Values from experiment

Measurements on MnO2 (P42/mnm, 6 atoms per cell, diffraction) yield a volume of the conventional unit cell of 55.79 Å³. Measurements on BaNi2P2 (I4/mmm, 10 atoms per cell) yield a volume of the conventional unit cell of 184.1 Å³. Measurements on DyMg2Cu9 (hexagonal, ordered CeNi3-derived, P63/mmc, 24 atoms per cell, 300 K, powder x-ray diffraction) yield a volume of the conventional unit cell of 350.7 Å³. By experiment, one obtains for C5H2NS3 (P-1, 44 atoms per cell, 295 K, diffraction) a volume of the conventional unit cell of 644.4 Å³. Measurements on NbCrN (P4/nmm, Z = 2, diffraction) yield a volume of the conventional unit cell of 68.17 Å³. Measurements on ThSe (rock salt (B1), Fm-3m, 8 atoms per cell) yield a volume of the conventional unit cell of 201.2 Å³. Measurements on Ba2PbO4 (I4/mmm, 14 atoms per cell) yield a volume of the conventional unit cell of 246 Å³. Measurements on Bi6P4PbO20 (P-1, 31 atoms per cell, 293 K, diffraction) yield a volume of the conventional unit cell of 431.4 Å³. Measurements on LuNiBi (half-Heusler (MgAgAs type), F-43m, 12 atoms per cell, single crystal, X-ray diffraction) yield a volume of the conventional unit cell of 254.8 Å³. Measurements on C10H8BrNO2 (P-1, 44 atoms per cell, diffraction) yield a volume of the conventional unit cell of 481.2 Å³. Measurements on MnS (cubic, F-43m, F-43m, 8 atoms per cell) yield a volume of the conventional unit cell of 177 Å³. By experiment, one obtains for CaSe (NaCl type, Fm-3m, 8 atoms per cell, 298 K) a volume of the conventional unit cell of 207.1 Å³. By experiment, one obtains for CuGaSe2 (chalcopyrite, I-42d, Z = 4, 298 K) a volume of the conventional unit cell of 347.5 Å³. By experiment, one obtains for LiTaO3 (paraelectric, R-3c, hexagonal axes, 30 atoms per cell, 940 K, neutron diffraction) a volume of the conventional unit cell of 324.8 Å³. Measurements on TeO2 (paratellurite, tetragonal, P41212, Z = 4) yield a volume of the conventional unit cell of 176.1 Å³. Measurements on LiH (NaCl type, Fm-3m, 8 atoms per cell, 298 K, 7Li isotope, x-ray diffraction) yield a volume of the conventional unit cell of 68.09 Å³. By experiment, one obtains for CeSF (P4/nmm, 6 atoms per cell, single crystal, 293 K, single-crystal X-ray diffraction) a volume of the conventional unit cell of 111.5 Å³. By experiment, one obtains for C16H12Cl2CoN8 (P-1, Z = 1, 295 K, diffraction) a volume of the conventional unit cell of 456.1 Å³. Measurements on RbC3O3N7 (Pca21, Z = 4, 153 K, diffraction) yield a volume of the conventional unit cell of 749.7 Å³. Measurements on NdH3S2O9 (P21/c, Z = 4, 293 K, diffraction) yield a volume of the conventional unit cell of 686.3 Å³. Measurements on Zr2Al (hexagonal, P63/mmc, 6 atoms per cell) yield a volume of the conventional unit cell of 123 Å³. Measurements on HoGeAu (P63mc, Z = 2, single crystal, 295 K, single-crystal X-ray diffraction) yield a volume of the conventional unit cell of 121.6 Å³. By experiment, one obtains for Na4NpH7O9 (P-1, Z = 2, 293 K, diffraction) a volume of the conventional unit cell of 471.4 Å³. Measurements on Cd3As2 (D5_9 type, P42/nmc, Z = 8) yield a volume of the conventional unit cell of 1020 Å³.